Simulation summary

Al3 Ga2 Mg2 in Cmmm / r²SCAN / formation energy relative to the convex hull 73 meV/atom / E_coh per atom 2.87 eV per atom / density of states at the Fermi level 0.34 per eV per atom / band-structure Sommerfeld coefficient γ_band 5.60 mJ/(mol K²) / calculated density 3.63 g/cm3
Ni1 Te2 in R3̄m / PBEsol+DMFT / Sommerfeld coefficient γ 5.040 mJ/(mol K²); vs experimental value: Ni1 Te2 (P-3m1): Sommerfeld coefficient 4.59 mJ/(mol K²) (from the low-temperature heat capacity, on a single crystal)
ordered LaAuSn₀.₅Ge₀.₅ in P3m1 / r²SCAN / formation energy relative to the convex hull 22 meV/atom / E_coh per atom 4.59 eV per atom / density of states at the Fermi level 0.16 per eV per atom / band-structure Sommerfeld coefficient γ_band 1.14 mJ/(mol K²) / calculated density 9.45 g/cm3 / formation energy E_f calculated with spin–orbit coupling (SOC) -0.961 eV per atom
TiOsIrIn in F-43m / PET-OMAD-S (machine-learned potential) / lowest optical phonon frequency at Γ (imaginary shown as negative) 159.9 1/cm / direction-averaged CLTE at 300 K 7.292 ppm/K / overall Grueneisen parameter (T = 300 K) 1.952 / Cp (300 K) 95.24 J/(mol K) / entropy at 298.15 K 131.44 J/(mol K)
CoPd3Pt4 in I4/mmm / r²SCAN / formation energy relative to the convex hull 10 meV/atom / E_coh per atom 5.05 eV per atom / density of states at the Fermi level 0.89 per eV per atom / band-structure Sommerfeld coefficient γ_band 16.88 mJ/(mol K²) / calculated density 16.29 g/cm3 / formation energy E_f calculated with spin–orbit coupling (SOC) -0.075 eV per atom
CrMn2C in P21/m / r²SCAN / formation energy relative to the convex hull 144 meV/atom / E_coh per atom 4.30 eV per atom / density of states at the Fermi level 0.30 per eV per atom / band-structure Sommerfeld coefficient γ_band 2.84 mJ/(mol K²) / calculated density 6.87 g/cm3
Sr2NbO4 in I4/mmm, (100) surface, 6.0 Å film / PBEsol+DMFT / Sommerfeld coefficient γ 13.986 mJ/(mol K²)
B1 Ga1 Ir2 in Cmcm / r²SCAN / formation energy relative to the convex hull 37 meV/atom / E_coh per atom 6.15 eV per atom / density of states at the Fermi level 0.27 per eV per atom / band-structure Sommerfeld coefficient γ_band 2.52 mJ/(mol K²) / calculated density 15.59 g/cm3 / formation energy E_f calculated with spin–orbit coupling (SOC) -0.301 eV per atom